Computed values

Compound	Space group	Case	Functional	Remark	Result	experiment
Li4FeSbO6	C2	-	r²SCAN+U	-	energy above hull 0.0 meV/atom; density 4.48 g/cm³; formation energy with spin-orbit coupling -2.052 eV/atom	-
Y3CuSiS7	P63	-	HSE06	-	theoretical least direct gap 2.96 eV; theoretical band gap with spin-orbit coupling 2.72 eV	-
r-BN	-	-	GFN1-xTB (tight binding)	without LO-TO splitting	top optical phonon 1255 cm-1	highest zone-centre phonon = 1366 cm⁻¹ (rhombohedral, ABC stacking, powder, Raman spectroscopy)
C12H34Cl2N4O2P2Pt	No. 2	-	r²SCAN+rVV10	-	bulk over shear modulus 2.31; longitudinal sound speed 3.30 km/s; transverse sound speed 1.73 km/s; mean sound speed 1.94 km/s; Debye temperature 275 K; minimum lattice thermal conductivity 0.86 W/(m K)	-
SrZnOTe	No. 62	-	r2SCAN	-	energy above hull 47 meV/atom; cohesive energy 3.89 eV/atom; density 5.19 g/cm³; formation energy with spin-orbit coupling -1.787 eV/atom	-
AgNb3O8	No. 15	-	HSE06	-	energy of formation -2.41 eV/atom	-
BaPdAl4	No. 51	-	r2SCAN	-	bulk modulus 56 GPa	-
IrSi on Si(110), with segregated Sb	-	-	r2SCAN	-	interface energy 1.21 J/m²	-
Bi2O3	No. 14	H_i	HSE06	-	transition level above valence band (+1/-1) 2.59 eV; transition level below conduction band (+1/-1) 0.74 eV	-
ordered NbAs0.125P0.875	No. 35	3 GPa	HSE06	-	volume 15.6 Å³/atom	-
MgCoRhGa	No. 216	-	r²SCAN + SOC	-	orbital moments (spins along [1 −1 1], Co) 0.047 μB; orbital moments (spins along [110], Co) 0.048 μB	-
V2WFe	No. 225	Nb_V, 1/16 substitution	r2SCAN	-	lattice constant a 5.950 Å; mean distance from the doped site to its 8 nearest neighbours 2.619 Å; change in volume per atom 1.299 %	-